Simulation summary

rhombohedral RbLaSeS (R3m) (300 K) was studied in r2SCAN+rVV10, where its lattice thermal conductivity (k_L) equals 3.1 W/(m·K), its κ_L (isotopically pure) equals 3.1 W/(m·K), its lattice contribution to the thermal conductivity with 100 nm grains equals 2.3 W/(m·K), its phonon thermal diffusivity equals 2.4 mm²/s, its isochoric volumetric heat capacity equals 1.25 MJ/(m³ K) and its specific-heat-weighted anharmonic phonon linewidth in percent of frequency equals 1.5.
Within rev-vdW-DF2, monoclinic BiSb3S2Se2Te2 (Pm) (-1.2% uniaxial deformation along [100]) is found to have an atomic volume of 28.9 Å³/atom.
Within r2SCAN+rVV10, tetragonal strontium tin antimonide SrSnSb (P4/nmm) is found to have a calculated band gap including spin-orbit coupling of 0.00 eV.
tetragonal magnesium mercury zinc selenide Mg2HgZn2Se5 (I-4m2) was studied in r2SCAN+rVV10, where its average self-force constant of Mg equals 103 N/m, its average self-force constant of Hg equals 75 N/m, its average self-force constant of Zn equals 92 N/m and its average self-force constant of Se equals 124 N/m.
A neutral vacant N site (next to 2 Al and 2 Ga) in tetragonal ordered Ga0.25Al0.75N (P-4m2) (32-atom simulation cell) was studied in r2SCAN+rVV10, where its calculated widest gap in the density of states around E_F equals 2.163 eV and its calculated gap between the highest occupied and lowest unoccupied levels equals 0.000 eV. When Ga0.25Al0.75N (alloy, P63mc) is measured, the band gap is 5.2 eV (film, doped, 295 K, photoluminescence).
Ca2CdIBr5 (Cm) (+2.4% uniaxial strain along [010], other dimensions held) was studied in HSE06+D3(BJ), where its calculated direct band gap equals 3.985 eV, its energy relative to the unstrained structure equals 2.533 meV per atom and its uniaxial stress (+ tensile, − compressive) equals 1.049 GPa.
Within r2SCAN+rVV10, a rhombohedral Bi2Se3 (0001)/cubic AlAs (111)A stack is found to have a separation work of 0.664 J m⁻², a shortest distance across the interface of 2.37 Å and an interface dipole (ID) of 0.150 eV.
Cs2CaBr3Cl (Immm) was studied in r2SCAN+rVV10, where its m_e* (DOS) equals 0.39 m_0, its N_C (300 K) equals 6.1e+18 cm^-3, its splitting between the lowest and second-lowest conduction bands equals 0.18 eV, its effective hole mass equals 5.6 m_0, its density of states effective mass of holes equals 7.5 m_0 and its N_v at 300 K equals 5.1e+20 cm^-3.
triclinic C15H26Br2N2Zn (P1) was studied in r2SCAN+rVV10, where its formation enthalpy equals -0.21 eV/atom.
Within r²SCAN, tetragonal silver zinc aluminum oxide AgZn2AlO4 (I-42m) (remark: signs depend on the cell's orientation) is found to have a d14 (SHG) of 21.7 pm/V.
Mg4Pd5Al (P4/mmm) was studied in r²SCAN, where its V_zz(Al) equals -0.16 ×10²¹ V/m², its electric field gradient asymmetry η at the aluminum nucleus equals 0.00, its magnitude of e²qQ/h at the Al site equals 0.565 MHz and its highest pure quadrupole resonance frequency of aluminum equals 0.170 MHz.
orthorhombic magnesium vanadium oxide MgV4O10 (Amm2) was studied in r2SCAN+U, where its conduction-band effective mass equals 5.70 m_0.
A vacant In site in trigonal copper scandium indium oxide Cu2ScInO4 (P-3m1) (under the most favorable growth conditions for the defect) was studied in r2SCAN with HSE06 band edges (remark: further charges may be stable), where its defect formation enthalpy with the Fermi energy at midgap equals 3.86 eV.
orthorhombic bismuth oxide Bi2O3 (Pbcn) was studied in r2SCAN+rVV10, where its distance to the convex hull equals 48 meV per atom, its energy of cohesion equals 4.03 eV/atom, its ρ equals 9.08 g/cc and its spin-orbit-corrected formation energy per atom equals -1.129 eV/atom. As measured, Bi2O3 (P21/c) has a cohesive energy of 3.61 eV per atom (heats of formation) and a formation enthalpy of -570.7 kJ/mol (298 K, Kubaschewski thermochemical tables). As measured, Bi2O3 (α, P21/c) has a density of 9.2 g/cm³ (directly measured density).
tetragonal scandium zirconium vanadium antimonide ScZrV2Sb2 (I4mm) was studied in r²SCAN, where its size of the spin moment per vanadium atom with spin-orbit interaction included equals 1.84 μ_B.
Ta3Y on amorphous Al2O3 was studied in r²SCAN (remark: a learned potential made the glass), where its metal work function after separation from the dielectric equals 2.873 eV and its ideal work of separation with unrelaxed surfaces equals 2.932 J m⁻².
Within r²SCAN, orthorhombic scandium gold nitride Sc7Au3N2 (Cmmm) is found to have a volume-normalized absorption cross section of a small nanosphere in water (400–700 nm) of 19 μm²/μm³ and a volume-normalized absorption cross section of a small nanosphere in water (700–1350 nm) of 7.1 μm²/μm³.
Within r²SCAN, orthorhombic intermetallic MgAuAl (Pnma) is found to have a G-modulus of 32.2 GPa, a Young modulus of 86.7 GPa, a ν of 0.35, a ρ of 7.64 g/cc, a bulk modulus of elasticity of 92.7 GPa and a universal anisotropy of 0.89.
Within r²SCAN, monoclinic CuHgPO4 (C2/m) is found to have a per-atom electron population of the occupied Cu(3d) states of 9.2, a centroid of the occupied Cu 3d PDOS (E_VBM = 0) of -2.10 eV, a per-atom electron population of the occupied Hg(5d) states of 9.9, a centroid of the occupied Hg 5d PDOS (E_VBM = 0) of -5.21 eV, a per-atom electron population of the occupied P(3p) states of 1.1 and a centroid of the occupied P 3p PDOS (E_VBM = 0) of -5.51 eV.
monoclinic platinum tin fluoride PtSnF6 (C2/m) was studied in r2SCAN+rVV10, where its conduction-band effective mass equals 2.40 m_0.
Within r2SCAN+rVV10 with HSE06 band edges, a Li substitutional on Ca in monoclinic barium calcium aluminum arsenide Ba2CaAl2As4 (C2/m) is found to have a (0/1−) level relative to the valence band maximum of 0.04 eV and a (0/1−) level's depth below the conduction band minimum of 0.80 eV.
Within r2SCAN+rVV10, RbTlBr2 (P4/mmm) is found to have a formation enthalpy of -1.47 eV/atom.
Within r²SCAN, the (110) face of tetragonal Ag2HgSiS4 (I-42m) (outermost layer half a plane of Ag, subsurface S) is found to have an out-of-plane displacement of outer silver atoms (positive away from the slab centre) of -0.80 Å.
a Ni (001) coating on TaN (11−20) (ε-TaN structure) was studied in r2SCAN+rVV10, where its ideal work of separation (W_sep) equals 3.09 J m⁻², its effective work of adhesion min(W_sep, 2γ_metal) equals 3.09 J m⁻², its contact angle (CA) equals 86.6 ° and its equilibrium interface separation d_eq equals 1.77 Å.